First-principles data

[DFT (r2SCAN)] C2 Ga2 Ti1 V3 [P3m1] (remark: metallic, and in good metals electrons carry most of the heat): κe (Wiedemann–Franz, 300 K) = 23 W m⁻¹ K⁻¹, Pugh's ratio B/G = 1.42, longitudinal speed of sound = 7.52 km/s, transverse sound velocity = 4.54 km/s, Debye velocity = 5.01 km/s, Debye temperature θD = 649 K, minimum lattice thermal conductivity κ_min = 1.7 W m⁻¹ K⁻¹
[DFT (r2SCAN)] VPd3 [Pm-3m]: average volume per atom = 14.6 Å^3/atom; vs observed: VPd3 (I4/mmm): volume = 14.34 Å³/atom (diffraction)
[DFT (r2SCAN)] O1 Se1 Sr1 Zn1 [P63mc]: maximum longitudinal piezoelectric coefficient e33* = 0.42 C/m2, highest longitudinal piezoelectric charge constant d = 5.7 pC/N, maximum shear piezoelectric coefficient d = 13.0 pC/N, hydrostatic d coefficient magnitude = 1.6 pC/N, piezoelectric voltage constant g33 maximized over crystal orientation = 65.2 mV m/N, maximum piezoelectric coupling k² for the thickness mode = 1.8 %
[r²SCAN+U] BaVMoO6 [C2]: E_form = -2.51 eV per atom
[r²SCAN with HSE06 band edges] Bi2O2(SeO4) [Ccce], Pb on Bi's site, in equilibrium with the phases into which the crystal would decompose (remark: further charges may be stable): E_form at the VBM (q = -1) = 2.38 eV
[DFT (r2SCAN)] Cu1 Mg3 Y1 [Cmmm]: average Y Bader charge = 1.32 e, average Mg Bader charge = 0.73 e, average Cu Bader charge = -3.34 e
[hybrid DFT (HSE06)] C1 Hf2 [P-3m1]: electronic density of states near the Fermi level (within about 0.2 eV) = 0.493 states/eV per atom, average band velocity magnitude at EF = 4.287 10⁵ m/s
[Boltzmann equation in r²SCAN+U+rVV10] TlMn2Cl6 [P-31m], temperature: 300 (remark: without scattering by spins): average lattice thermal conductivity at room temperature (dispersion-corrected r2SCAN+U) = 0.544 W m⁻¹ K⁻¹, minimum over directions of the lattice thermal conductivity κl at room temperature from Boltzmann transport using r2SCAN with a Hubbard U correction = 0.31 W m⁻¹ K⁻¹, ratio of maximum to minimum directional lattice thermal conductivity at room temperature from the Boltzmann transport equation with r2SCAN+U = 2.16